Calculated properties

hematite (Fe2O3) by harmonic phonons (r2SCAN+U, with PBEsol+U's Born charges) → lowest optical phonon frequency at Γ from r2SCAN+U (negative if imaginary) 174 cm-1, r2SCAN+U maximum zone-center phonon frequency without the nonanalytic correction 661 cm-1, minimum phonon frequency over cell-doubling q-points calculated with r2SCAN+U (negative values indicate imaginary modes) 123 cm-1, frequency of the most unstable phonon mode from r²SCAN+U (negative, or 0 if all modes are stable) 0 cm-1, highest r2SCAN+U phonon frequency 668 cm-1, average phonon frequency (r2SCAN+U) 363 cm-1; vs expt.: highest zone-centre phonon 614 cm⁻¹ (corundum-type alpha, powder, Raman)